Simulation summary

Sr2PdGa3 (space group P-6m2) / MS2 (remark: doubtful: it includes the strain energy of another functional's geometry) / formation energy per atom -0.5 eV atom⁻¹
MnFe3As4 (space group Pm, No. 6) / DFT-r2SCAN / d ln M/d ln V 1.74 / bulk modulus 73.7 GPa
SnTaS2 (space group P63/mmc) / G₀W₀@r2SCAN / Fermi-level band narrowing in r2SCAN-based single-shot GW 1 % / occupied band width W_occ (G0W0 starting from r²SCAN) 10.09 eV / G0W0 quasiparticle weight at the Fermi level (r2SCAN starting point) 0.72
PbGe3 (space group P-4m2, No. 115), wavelength: 1000, thickness: 10 / r2SCAN+rVV10 / minimum plasma energy over polarizations 1.70 eV / intermediate-to-maximum principal plasma frequency ratio 1 / reflectance R at λ = 1000 nm 47 % / Q_LSP (−ε′/ε″) at 1000 nm 0.00 / lightness L* 72 / CIELAB red–green component 1
CaAgTeBr (space group R-3m, No. 166), on the lattice of CaAgTeI / rMS-RPBEl / calculated smallest direct gap 2.103 eV
parawollastonite (CaSiO3) (space group P21/c) / DFT-r2SCAN / volume per atom 13 Å^3/atom [expt.: volume = 13.22 Å³/atom (diffraction)]
Ag3Ga2 (space group R-3) / DFT-HSE06 (remark: doubtful: it includes the strain energy of another functional's geometry) / formation energy per atom 0.0 eV atom⁻¹
Ba2LaUO6 (space group R-3) / r2SCAN+U shifted to the HSE06 gap / static refractive index n(0) 1.98 / ε∞ 3.94 / real refractive index (589 nm) 2.02 / optical birefringence (λ → ∞) 0.030 / Δn at 589 nm 0.032 / constringence 37
Sr2NiZn3Ga4 (space group P-4m2) / DFT-r2SCAN / formation energy per atom -0.4 eV atom⁻¹
Rh2In3Sn (space group Fmm2, No. 42) / DFT-r2SCAN / electronic density of states near the Fermi level (within about 0.4 eV) 0.433 states/eV per atom / shear modulus (VRH average) 39.38 GPa / E_Hill 104.7 GPa / Γ-point frequency of the computational cell's topmost phonon branch 221.1 1/cm / Hill-averaged Poisson ratio 0.329 / aggregate compressional wave velocity VP 4.069 km/s
Ba2Pt6GaP (space group R-3m, No. 166) / DFT-r2SCAN / DOS at EF with SOC 0.43 per eV per atom
copper(I) hexafluoroarsenate (CuAsF6) (space group R-3, No. 148), no spin / DFT-r2SCAN / density ρ 4.05 g cm⁻³ / E_coh 3.48 eV atom⁻¹ / Fermi-level density of states 0.266 per eV per atom